{"compound": "orthorhombic RbCu2VS4", "space_group": "Ama2", "system": "structure from r2SCAN relaxation", "measured": "band gap = 1.45 eV (optical measurement)", "method": "DD-r²SCANH with spin-orbit coupling", "theoretical energy band gap [eV]": 2.55}
{"compound": "hexagonal BaScZn4", "space_group": "P6/mmm", "method": "r²SCAN", "theoretical energy band gap [eV]": 0.00}
{"compound": "tetragonal SrCa2PN", "space_group": "P4/mmm", "method": "HSE", "theoretical energy band gap [eV]": 1.17}
{"compound": "orthorhombic RuGe2", "space_group": "Pnnm", "system": "constrained to the PtGe2 lattice", "method": "HSE", "theoretical energy band gap [eV]": 0.28}
{"compound": "Sc5HfAl3", "space_group": "P63/mcm", "method": "r²SCAN", "theoretical energy band gap [eV]": 0.00}
{"compound": "orthorhombic Nb3TaC3", "space_group": "Cmcm", "method": "MS0", "theoretical energy band gap [eV]": 0.00}
{"compound": "cubic ThTe", "space_group": "Fm-3m", "method": "HSE", "theoretical energy band gap [eV]": 0.00}
{"compound": "rhombohedral Cu2MnTi3S8", "space_group": "R-3m", "method": "HSE", "theoretical energy band gap [eV]": 0.00}
{"compound": "Hg2InCl", "space_group": "Cmcm", "method": "r²SCAN+rVV10", "theoretical energy band gap [eV]": 0.00}
{"compound": "orthorhombic LiSi2P3", "space_group": "Imm2", "system": "strained +0.75% in shear between [001] and [100]", "method": "SCAN+rVV10", "theoretical energy band gap [eV]": 0.32}
{"compound": "tetragonal Ag12InSn2", "space_group": "I4/m", "method": "GGA-PBEsol", "theoretical energy band gap [eV]": 0.00}
{"compound": "monoclinic Ca4MgNi3Si8O24", "space_group": "C2", "method": "HSE", "theoretical energy band gap [eV]": 6.04}